Computed values

(010)-oriented Cu2SnTe3 surface (Imm2, No. 44), 6.4 Å thin film by MS-B86bl (remark: doubtful: it includes the strain energy of another functional's geometry) -> γ_surf 0.21 J/m²
NiThI (C2/m) by r²SCAN+rVV10 -> Ni-3d N(E_F) per eV per Ni atom 0.39, Th-6d N(E_F) per eV per Th atom 0.59, Th-5f N(E_F) per eV per Th atom 0.13, I-5p N(E_F) per eV per I atom 0.035
La3O10Re2 (C2/m, No. 12) by HSE06 hybrid DFT -> largest sphere-integrated Re moment magnitude 0.17 Bohr magnetons
HoB4 (P4/mbm), holes by r²SCAN with spin–orbit coupling (remark: The undoped crystal's own electrons and holes change the coefficient by 10 μV/K or more up to 10²¹ per cm³ at 300 K, up to 10²¹ at 600 K and up to 10²¹ at 900 K, and the second set's often at heavier doping and lower temperature too. Those values hang on the overlap, and on giving electrons and holes the same relaxation time. r2SCAN can close a real gap) -> thermopower S with 1e+18 carriers/cm³ at 600 K 2 μV K⁻¹, thermopower S with 1e+19 carriers/cm³ at 600 K 2 μV K⁻¹, thermopower S with 1e+20 carriers/cm³ at 600 K 2 μV K⁻¹, thermopower S with 1e+21 carriers/cm³ at 600 K 6 μV K⁻¹
laihunite (Fe3O8Si2), temperature: 300 by HSE06 hybrid DFT -> proportion of heat-carrying phonon scattering due to 4-phonon interactions at 300 K (Peierls-Boltzmann equation, HSE06 hybrid functional) 4.8 %, MFP below which phonons contribute 50% of κ_lat at 300 K (HSE06, BTE) 35.3 nm
Eu2O2Te (I4/mmm, No. 139) by r2SCAN meta-GGA -> main component V_zz of the EFG tensor at O -0.41 ×10²¹ V/m², asymmetry parameter of the electric field gradient at O 0.00, magnitude of C_Q(O) 0.254 MHz, maximum oxygen nuclear quadrupole resonance (NQR) frequency 0.076 MHz, main component V_zz of the EFG tensor at Te -26.9 ×10²¹ V/m², asymmetry parameter of the electric field gradient at Te 0.00
Sc2W3O12 (Pbcn) by r2SCAN meta-GGA -> hydrostatic pressure coefficient of the energy gap 83.8 meV/GPa, calculated band-gap deformation potential dE_g/d ln V -2.74 eV, calculated a_V (lowest direct gap) -3.33 eV, hydrostatic bulk modulus 32.7 GPa
Ag4Al3La2Zn (P-4m2, No. 115) by r2SCAN meta-GGA -> bulk modulus B 80 GPa
hafnium germanate (Cmmm, No. 65) by DD-r²SCANH -> calculated energy band gap 4.21 eV
non-crystalline Si0.5Na0.35K0.15O1.25 by r²SCAN+rVV10 (remark: a learned potential made the glass; the cells have voids) -> density ρ 2.37 g/cm³
chalcopyrite copper gallium diselenide, ε_biax = +2.25% in the (110) plane, all other strains zero by r2SCAN meta-GGA -> lowest optical-branch frequency at the BZ center (negative for an imaginary mode) 66.55 cm⁻¹
Chevrel-phase Mo3Te4 by r2SCAN meta-GGA -> α_a (300 K) 15.8 ×10⁻⁶ K⁻¹, linear thermal expansion coefficient α_b at 300 K 15.8 ×10⁻⁶ K⁻¹, c-axis CTE at 300 K -5.0 ×10⁻⁶ K⁻¹
LaS(100)/GeSe(100) by r²SCAN+rVV10 (remark: this method failed a lab check: work of separation) -> work of separation W_sep 0.98 J/m²
Al2CuFe (P4/mmm, No. 123) by r2SCAN meta-GGA -> Fe 3d electron count per atom (filled states) 7.1, occupied Fe 3d band center relative to the Fermi level -1.76 eV, Cu 3d electron count per atom (filled states) 9.7, occupied Cu 3d band center relative to the Fermi level -4.13 eV, Al 3p electron count per atom (filled states) 2.4, occupied Al 3p band center relative to the Fermi level -4.30 eV
MgMnSe2 (P-4m2, No. 115), under 6 GPa by LMBJ -> magnetic moment per atom 1.25 Bohr magnetons per atom
YZr4N4 (I4/m) by r2SCAN meta-GGA -> ħω_p,a 3.7 eV, c-axis plasma frequency 4.8 eV
AgCu2MnS4 (I-42m, No. 121) by r2SCAN meta-GGA -> bulk modulus B 72 GPa
(100)-oriented As2CrCuSr surface (I-4m2, No. 119), 8.0 Å thin film by DFT (PBEsol) -> work function φ 3.98 eV
MnO6PbTl2 (R3, No. 146) by r²SCAN shifted to the HSE06 gap -> calculated offset of the absorption onset above the band gap 0.17 eV, optical absorption edge at 10 μm⁻¹ (direct transitions only) 1.93 eV, direct optical absorption coefficient α at λ = 589 nm 18 per μm, ideal solar cell efficiency η (thickness L = 0.5 μm, direct absorption) 26.4 %
MoNbTiV (F-43m, No. 216) by r²SCAN with spin–orbit coupling -> μ_orb of Nb (spins ∥ [1 −1 1]) -0.006 Bohr magnetons, μ_orb of V (spins ∥ [1 −1 1]) -0.034 Bohr magnetons, μ_orb of Nb (spins ∥ [110]) -0.005 Bohr magnetons, μ_orb of V (spins ∥ [110]) -0.038 Bohr magnetons
N2OTi2 (P1, No. 1) by r2SCAN meta-GGA -> electron band mass 0.95 m0
BrGa2I (C2/m, No. 12), (001)-plane biaxial strain: -1.6% by rev-vdW-DF2 -> atomic volume 34.3 A^3/atom
CuGaTi2 (P4/mmm, No. 123) by r2SCAN meta-GGA -> Ti-3d N(E_F) per eV per Ti atom 0.73, Cu-3d N(E_F) per eV per Cu atom 0.14, Ga-4s N(E_F) per eV per Ga atom 0.004, Ga-4p N(E_F) per eV per Ga atom 0.24
Rb3Pr3ZrS8 (R-3m) by r²SCAN+rVV10 (remark: 4f levels left out) -> energy above the hull (EAH) 30 meV atom⁻¹, density ρ 3.76 g/cm³
CsH2InO8P2 (P-1, No. 2) by r²SCAN shifted to the HSE06 gap -> index of refraction at 589 nm for light polarized 7° from the c-axis 1.61, refractive index at 589 nm nearly parallel to a* 1.62, refractive index at 589 nm in a direction 32° from the b axis 1.63
Ba4PtSi3 (Pmm2, No. 25) by r2SCAN meta-GGA -> plasma frequency 2.05 eV, square root of the mean-square Fermi velocity 3.16 ×10⁵ m/s, ρλ 44.2 ×10⁻¹⁶ Ω m², ω_p,min 0.67 eV, plasma frequency along the direction where it is highest 3.24 eV, ρλ product along the best axis 19.4 ×10⁻¹⁶ Ω m²
Li2CrF6 (P42/mnm) by r2SCAN meta-GGA -> largest on-site spin moment 1.941 Bohr magnetons
Bi2La2LuPSbY (Pm, No. 6) by HSE06 hybrid DFT -> atomic volume 30.9 A^3/atom
MnP-type tungsten phosphide (Pnma, No. 62) by r2SCAN meta-GGA -> calculated energy band gap 0.00 eV; vs measured: band gap 0 eV (B31, a metal, no gap)
alpha-Sn (Fd-3m) by HSEsol -> bulk modulus B 48 GPa; vs measured: bulk modulus 43 GPa (diamond cubic (alpha))
PbSeO4 (P21/c), (001) surface, 3.5 Å film by HSE06 hybrid DFT -> surface electron affinity χ 2.93 eV
Ir2VZn (P4/mmm, No. 123) by r2SCAN meta-GGA -> V 3d electron count per atom (filled states) 3.8, occupied V 3d band center relative to the Fermi level -2.64 eV, Ir 5d electron count per atom (filled states) 8.1, occupied Ir 5d band center relative to the Fermi level -3.16 eV, Zn 3d electron count per atom (filled states) 10, occupied Zn 3d band center relative to the Fermi level -7.22 eV